DFT results

According to r2SCAN+rVV10, RbHg2Se2I (space group Cmcm) has an electric field gradient Vzz at I of 5.05 ×10²¹ V/m², a (Vxx − Vyy)/Vzz at the I site of 0.46, a size of the I NMR quadrupolar coupling CQ of 84.0 MHz and a maximum iodine nuclear quadrupole resonance (NQR) frequency of 24.3 MHz. According to revPBE0, Hf2SnVO8 (space group Cmm2) has a net magnetic moment μ of 0.1 μB/atom. At the PBEsol level, Cs2NaIrCl6 (space group Fm-3m) shows an E_form of -1.5 eV per atom. According to r2SCAN+rVV10, the (100) facet of ordered AgHf0.5Ti0.5O5As (space group Pna2_1) has a surface ionization energy of 6.9 eV. According to r2SCAN, Ca2SnIrO6 (space group P2_1/c) has an incompressibility of 177 GPa. At the r2SCAN+rVV10 level, amorphous Sb36Se26Te38 (remark: a learned potential made the glass) shows a density of 5.64 g/cc. According to HSE06 + SOC, holes in CdZn4Se4S (space group Imm2) has a peak thermoelectric power factor per relaxation time at 600 K for a thermopower magnitude of 100 μV/K or more of 22 ×10¹⁰ W/(m K² s). According to r2SCAN, CoCuAl2 (space group P4/mmm) has an atomic volume of 12 Å³/atom. According to r2SCAN+rVV10, amorphous Sn0.69In0.24Al0.07O1.845 (remark: a learned potential made the glass) has a density of 6.433 g/cc, a tensile modulus of 118 GPa, a mean cation coordination number of 5.65, a mean bond distance of 2.068 angstrom and a formation energy E_f of -1.84 eV per atom. At the r2SCAN+U shifted to the HSE06 gap level, Tl2MgMnF6 (space group Fm-3m) shows a n(0) of 1.76, an ε∞ of 3.10, an index of refraction at 589 nm of 1.79, an Abbe coefficient of 37, a direct absorption edge (α = 1 μm⁻¹) of 5.58 eV and a calculated onset energy in excess of the band gap Eg of 0.76 eV. At the r2SCAN level, ordered Mg0.25Cd0.25Zn0.5Se (space group I-42m) shows a calculated band gap of 1.9 eV. At the r2SCAN level, LaRhPdAu (space group Pmmm) shows an E_form of -0.7 eV per atom. According to r2SCAN, Hf4PtPd (space group P4/mmm) (+1.2% uniaxial strain along [001]) has a minimum optical phonon frequency ω_min at the Γ point (imaginary modes negative) of 58.55 cm⁻¹. Measurements on LaPtSi (I41md) find a Debye temperature of 245 K (polycrystal, calorimetric, T^3 term of low-temperature heat capacity). At the r2SCAN level, LaPtSi (space group I4_1md) (remark: metallic, and in good metals electrons carry most of the heat) shows a ratio of bulk modulus to shear modulus of 2.92, a longitudinal speed of sound of 4.31 km/s, a shear wave velocity of 2.09 km/s, an average elastic wave velocity vm of 2.35 km/s, a T_Debye of 248 K and a minimum lattice contribution to the thermal conductivity of 0.60 W/(m·K). At the HSE06+BSE level, FeC6Ge2N6 (space group P-3) (lattice fixed to that of FeC6Sn2N6) shows a lowest optically allowed excitonic transition energy of 4.309 eV and a refractive index n at 589 nm with electron-hole interaction of 2.103. At the mBJ level, ordered Sc0.5In0.25Al0.25N (space group Pm) (remark: doubtful) shows a reciprocal of the direction-averaged inverse hole effective mass of 1.148 mₑ.